compound; space group; system; functional; result; measured
perovskite Ni3MgC; -; -; GGA-PBE; a-axis length 3.819 Å; a = 3.812 Å (powder)
P212121 BaSiO3(001)/P63mc CdSe(10-10) stack; -; -; r²SCAN+rVV10; "work of separation (WoS) 0.401 J/m²; shortest nearest-neighbor distance across the interface 2.20 Å; interfacial dipole -1.29 eV"; -
Y2ScIn3Se6; C2/m; -; r²SCAN+rVV10; "hull distance 39 meV atom⁻¹; cohesive energy Ec 4.54 eV/atom; D_calc 5.33 g/cc"; -
Cs8CrO5(N3)3F; C2; -; r²SCAN; "shear modulus μ 3 GPa; Young's modulus of elasticity 9 GPa"; -
KAuBrCl2; C2/m; -; r²SCAN+rVV10; "electron effective mass along c 0.30 m₀; me*[010] 0.61 m₀"; -
tetragonal Ag4Mg3; I4/mmm; -; r²SCAN; "real dielectric function ε1(633 nm) -14; Im(ε) at 633 nm 13"; -
RbK3Mo2O8; P-3m1; -; r²SCAN; "occupation n_4p per Rb atom 6.0; band center ε_4p − E_VBM of occupied Rb states -7.93 eV; occupation n_3p per K atom 6.0; band center ε_3p − E_VBM of occupied K states -11.42 eV; occupation n_4d per Mo atom 3.5; band center ε_4d − E_VBM of occupied Mo states -2.94 eV"; -
Y2Si3O3N4; P-421m; electrons; r²SCAN + SOC; "maximum S²σ/τ at 300 K 3.3 ×10¹⁰ W/(m K² s); maximum S²σ/τ at 600 K 8.8 ×10¹⁰ W/(m K² s); maximum S²σ/τ at 900 K 15 ×10¹⁰ W/(m K² s)"; -
orthorhombic Zn3BeSe2Te2; Pmm2; P = 4.5 GPa; HSE; calculated energy gap 2.6 eV; -
rhombohedral GeSi6C; R3m; +2.4% strain along [1-100], no Poisson relaxation; LDA; "DOS within ~0.2 eV of EF 0.037 states/eV per atom; E_strain 5.802 meV atom⁻¹; σ_uniaxial (tensile > 0) 4.336 GPa"; -
Pa3Ni4Si4; Immm; -; r²SCAN; "imaginary part of the interband dielectric function at 0.5 eV 48; imaginary part of the interband dielectric function at 0.75 eV 37; imaginary part of the interband dielectric function at 1 eV 33; imaginary part of the interband dielectric function at 1.25 eV 29; imaginary part of the interband dielectric function at 1.5 eV 28; imaginary part of the interband dielectric function at 2 eV 24"; -
trigonal MgCa2S3; P-3m1; -; r²SCAN; "average on-site harmonic force constant for calcium 98 N/m; average on-site harmonic force constant for magnesium 60 N/m; average on-site harmonic force constant for sulfur 99 N/m"; -